DFT results

crystal & symmetry & system & method & remark & ΔE$_{f}$ [eV per atom] & observed \\
\hline
Fe(OH)Cl & I-4 & - & DFT (r2SCAN) & - & -1.10 & - \\
LaBiAl2O6 & R3 & - & hybrid DFT (HSE06) & - & -2.75 & - \\
Yb$_{3}$S$_{2}$F$_{4}$ & I4/mmm & - & DFT (PBE) & - & -3.03 & - \\
Ba2YCu3O7 & Pmmm & - & DFT (PBEsol) & - & -1.91 & formation enthalpy = -2660 kJ/mol (solution calorimetry) \\
K3AlF6 & R-3 & - & DFT (r2SCAN) & - & -3.43 & K3AlF6 (I41/a): formation enthalpy = -3330 kJ/mol, or -3.45 eV/atom (298 K, thermochemical tables) \\
Ru$_{3}$Al & Immm & - & DFT (r2SCAN) & - & -0.17 & - \\
Ba$_{5}$As$_{3}$ & P6$_{3}$/mcm & - & r²SCAN+rVV10 & - & -1.29 & - \\
Cs$_{2}$CdI$_{2}$Cl$_{2}$ & I4/mmm & - & r²SCAN+rVV10 & - & -1.70 & - \\
NiHfF$_{8}$ & C2/m & - & r²SCAN+rVV10 & - & -2.72 & - \\
Mg$_{2}$BiI & R-3m & - & DFT (PBE) & - & -0.44 & - \\
SiCl$_{3}$F & Pnma & - & r²SCAN+D4 & - & -1.95 & - \\
CrWO$_{4}$ & P2/c & - & DFT (r2SCAN) & - & -2.27 & - \\
Zr2V12P7 & P-6 & - & DFT (PBEsol) & - & -0.97 & - \\
CuGaSnS$_{4}$ & I-4 & - & DFT (r2SCAN) & - & -0.59 & - \\
Mg$_{4}$AgAu$_{3}$Sb$_{4}$ & P-43m & - & DFT (PBEsol) & - & -0.40 & - \\
Mg$_{4}$CdIn & Amm2 & - & DFT (r2SCAN) & - & -0.09 & - \\
NbWSi4 & C2/m & - & DFT (PBE) & - & -0.41 & - \\
Ca$_{2}$Ni$_{12}$As$_{7}$ & P-6 & - & DFT (r2SCAN) & - & -0.49 & - \\
dimercury oxide & P3$_{1}$12 & - & r²SCAN+rVV10 & - & -0.27 & - \\
YIn$_{2}$N$_{3}$ & Cmc2$_{1}$ & - & DFT (r2SCAN) & - & -0.63 & - \\
Na$_{2}$Cr$_{3}$GaO$_{8}$ & C2/c & - & PBE+U & - & -2.11 & - \\
YbAuAs & P63mc & no spin & DFT (r2SCAN) & - & -0.97 & - \\
InGa2Sb3 & I-4m2 & - & DFT (PBEsol) & - & -0.09 & - \\
Li1 Mn1 O6 Sn2 & C2/m & - & r²SCAN+U & - & -1.91 & - \\
SrRhGe$_{3}$ & I4mm & - & DFT (r2SCAN) & - & -0.60 & - \\
Sr$_{4}$PbSn & P2$_{1}$/m & - & r²SCAN+rVV10 & - & -0.74 & - \\
LiYF4 & I41/a & - & DFT (r2SCAN) & - & -4.06 & - \\
YAgTe$_{2}$ & P3m1 & - & r²SCAN+rVV10 & - & -1.05 & - \\
NaZrAsS & R3m & - & hybrid DFT (HSE06) & - & -1.28 & - \\
Cr$_{3}$O$_{8}$ & P2$_{1}$/c & - & DFT (r2SCAN) & - & -1.79 & - \\
NiCuSn & P3m1 & - & RPBE & doubtful: it includes the strain energy of another functional's geometry & 0.29 & - \\
CrV$_{3}$O$_{6}$ & P1 & - & r²SCAN+U & - & -2.48 & - \\